DFT results

Compound & Symmetry & Case & Functional & Remark & Result & observed \\
\hline
MoPd$_{7}$ & I4/mmm, #139 & (100) surface, t$_{film}$ = 7.8 Å & HSE06 hybrid DFT & - & computed band gap 0.00 eV & - \\
Rb2UO4 & I4/mmm & - & r²SCAN+U & - & energy of formation -2.81 eV/atom & formation enthalpy -1923 kJ/mol (298.15 K, solution calorimetry) \\
SrCF & C2/m & holes & r²SCAN + SOC & The holes are so heavy that they may hop rather than move in bands, which the calculation assumes & Seebeck coefficient at 600 K (doping 1e+18 per cm³) 850 μV/K; Seebeck coefficient at 600 K (doping 1e+19 per cm³) 652 μV/K; Seebeck coefficient at 600 K (doping 1e+20 per cm³) 453 μV/K; Seebeck coefficient at 600 K (doping 1e+21 per cm³) 254 μV/K & - \\
CdPt(PO$_{4}$)$_{2}$ & C2/m, #12 & - & r2SCAN meta-GGA & - & mean Bader charge (Cd) 1.48 e; mean Bader charge (Pt) 1.81 e; mean Bader charge (P) 3.86 e; mean Bader charge (O) -1.38 e & - \\
Cs$_{3}$MnCl$_{5}$ & I4/mcm, #140 & - & DFT (PBEsol) & - & energy of formation -1.76 eV/atom & - \\
Mg2LaAu2Ga2 & R-3m & - & PET-MAD-S 1.6 (machine-learned potential) & - & shear modulus (Hill average) 39.81 GPa; Young's modulus (Hill average) 102.6 GPa; elastic constant C11 154.3 GPa; elastic constant C12 71.86 GPa; elastic constant C13 46.73 GPa; elastic constant C33 107.1 GPa & - \\
Zn3InGa2 & C2/m & - & r2SCAN meta-GGA & - & nearest neighbours (Zn–Ga) 2.52 Å; nearest neighbours (Zn–Zn) 2.52 Å; nearest neighbours (Zn–In) 2.88 Å & - \\
CaAuAl & Pnma, #62 & - & PBEsol + SOC & - & electron phonon coupling lambda 0.28; three lowest branches share of lambda 24 %; superconducting temperature 0.00 K; superconducting temperature anisotropic 0.00 K; Sommerfeld coefficient with phonon enhancement 3.6 mJ/(K² mol of formula units); states of both spins at Fermi level 0.39 per eV per atom & - \\